Computed values

ZrTi₂Sb₃ (P6₃/mmc, No. 194) | DFT-r2SCAN | volume 23.2 Å³/atom
K₂Zr₃O₇ (P2₁/m, No. 11) | r2SCAN+rVV10 | net magnetic moment 0.00 μB/atom
RuCu₂Al (Fm3̄m, No. 225) | DFT-PBEsol (remark: without LO-TO splitting) | highest zone-center phonon frequency 277 cm-1
NaAl₆Ge (Cmcm, No. 63) | r2SCAN+rVV10 | highest plasma frequency of any direction 7.33 eV | difference between the highest and the lowest plasma frequency 6.21 eV
YbGaAl (P63mc) | BEEF-vdW | volume 21.2 Å³/atom
zincblende BP (F4̄3m, No. 216), uniaxial strain ε = -0.5% along [111] | DFT-PBEsol | lowest optical phonon at the zone centre (negative if imaginary) 813.6 cm⁻¹ | mean lattice thermal conductivity at 300 K 517.6 W/(m K) | lattice thermal conductivity across the c axis at 300 K 511.3 W/(m K) | lattice thermal conductivity along the c axis at 300 K 530.3 W/(m K) | mean lattice thermal conductivity at 300 K with a single isotope of each element 581.1 W/(m K); vs lab value: unstrained BP (F-43m): thermal conductivity 490 W/(m K), thermal conductivity 350 W/(m K) (300 K), thermal conductivity 490 W/(m K) (295 K, time-domain thermoreflectance)
1T-HfSe₂, sheet, 3-layer | rVV10 | cleavage energy 0.41 J/m2
ordered Cs₀.₂Rb₀.₈F (P4/m, No. 83) | G0W0 with spin-orbit coupling | calculated band gap 10.28 eV